First-principles data

Y4CuO7 (space group C2/m) / r²SCAN / mean Bader charge (Y) 2.21 e / mean Bader charge (Cu) 1.00 e / mean Bader charge (O) -1.40 e
tetragonal YbClF (space group P4/nmm), at 300 K / r²SCAN / lattice thermal conductivity (a) 3.5 W/(m K) / lattice thermal conductivity (b) 3.5 W/(m K) / lattice thermal conductivity (c) 1.5 W/(m K)
rhombohedral ZnAg$_2$Mn$_2$O$_6$ (space group R-3) / HSE06 / calculated band gap 2.54 eV
monoclinic SnPbO$_2$ (space group Pm), 1 + 1 superlattice / r2SCAN+rVV10 / density 8.061 g/cm³ / mean distance to the nearest neighbour 2.153 Å / lattice constant a 3.661 Å / lattice constant b 3.417 Å / lattice constant c 5.896 Å / β of the conventional cell 91.45 °
orthorhombic Ru$_2$ZrSi (space group Cmcm) / r²SCAN / states at the Fermi level per eV per atom of its element (Ru 4d) 0.73 / states at the Fermi level per eV per atom of its element (Zr 4d) 0.38 / states at the Fermi level per eV per atom of its element (Si 3p) 0.16
tetragonal Zn$_2$Ge$_5$N$_8$ (space group P-42m) / r²SCAN / calculated band gap 1.89 eV
monoclinic GdPd$_3$As$_2$ (space group C2/m) / r²SCAN (remark: metallic, and in good metals electrons carry most of the heat) / bulk over shear modulus 3.39 / longitudinal sound speed 4.33 km/s / transverse sound speed 1.99 km/s / mean sound speed 2.25 km/s / Debye temperature 256 K / minimum lattice thermal conductivity 0.68 W/(m K)
SrSnGeO5 (space group C2/c) / PBEsol / lattice constant a 6.912 Å / lattice constant b 9.323 Å / lattice constant c 7.313 Å
hexagonal Tb$_5$Si$_3$C (space group P6$_3$/mcm) / r²SCAN / resistivity times mean free path along worst axis 62.3 ×10⁻¹⁶ Ω m²
hexagonal moly disilicide (space group P6$_2$22) / r2SCANh / volume 13.2 Å³/atom [measured: MoSi2 (I4/mmm): volume = 13.42 Å³/atom (diffraction)]
PbBi4Te7 (space group P-3m1), holes / r2SCAN + spin-orbit coupling (remark: The undoped crystal's own electrons and holes change the coefficient by 10 μV/K or more up to 10¹⁹ per cm³ at 300 K, up to 10²⁰ at 600 K and up to 10²⁰ at 900 K, and the second set's often at heavier doping and lower temperature too. Those values hang on the gap, and on giving electrons and holes the same relaxation time. r2SCAN usually makes a gap too narrow. HSE06 gives these bands a gap of 0.07 eV) / Seebeck coefficient at 600 K (doping 1e+19 per cm³) 77 μV/K / Seebeck coefficient at 600 K (doping 1e+20 per cm³) 162 μV/K
triclinic Co$_4$Ni$_7$Rh (space group P-1) / r²SCAN / formation energy 0.00 eV/atom
monoclinic ZnAl$_6$Si$_2$ (space group C2/m) / r²SCAN / resistivity at 300 K of a square wire 8 nm wide in r2SCAN 14.7 μΩ cm
monoclinic TmCuW$_2$O$_8$ (space group P2/c) / r²SCAN / mean Bader charge (Tm) 2.29 e / mean Bader charge (Cu) 0.96 e / mean Bader charge (W) 3.06 e / mean Bader charge (O) -1.17 e
cubic Ba$_2$UCdO$_6$ (space group Fm-3m) / PBEsol / formation energy -2.74 eV/atom
orthorhombic Sr$_2$MgPt$_2$Al (space group Ibam) / r²SCAN / bulk modulus 52 GPa
rhombohedral Cs$_4$B$_6$Sb$_{11}$ (space group R3) / r²SCAN / free path beyond which half of the heat is carried at 300 K by the Boltzmann equation in r2SCAN 20.6 nm / share of the heat-carrying phonons' scattering that is by four-phonon collisions at 300 K by the Boltzmann equation in r2SCAN 8.0 %
monoclinic antimony trisulfate (space group P2$_1$/c) / r²SCAN / formation energy -1.38 eV/atom [measured: formation enthalpy = -2402 kJ/mol (298 K)]
Co8Si (space group I4/mmm), (110) surface, 5.2 Å film / PBEsol+DMFT / largest lasting moment of a d shell in the paramagnet 1.397 μB / largest instantaneous moment of a d shell 1.781 μB / mass enhancement of the quasiparticles 4.089
monoclinic K$_3$CeY$_2$Se$_6$ (space group C2/m) / r2SCAN+rVV10 / gap slope with pressure -99.8 meV/GPa / calculated gap slope with log volume 3.99 eV / calculated least direct gap slope with log volume 3.97 eV / log moment slope with log volume 0.09 / hydrostatic bulk modulus 40.0 GPa
Ni9Ga2S2 (space group I-4m2) / r²SCAN / volume 12.0 Å³/atom
hexagonal SrCoOSe (space group P6$_3$mc) / r2SCAN and HSE06 / elastic constant (C11) 114 GPa / elastic constant (C12) 53.0 GPa / elastic constant (C13) 41.2 GPa / elastic constant (C33) 85.1 GPa / elastic constant (C44) 33.6 GPa
triclinic Ni$_2$Mn$_3$Ti(PO$_4$)$_6$ (space group P1) / r2SCAN+U / other spins edge below the valence band top 0.02 eV / other spins edge above the conduction band bottom 0.79 eV
orthorhombic CaSi$_2$B$_2$O$_8$ (space group Pnma), neutral V$_\text{Si}$ defect, Si-rich / r²SCAN / change of net moment 0.0 μB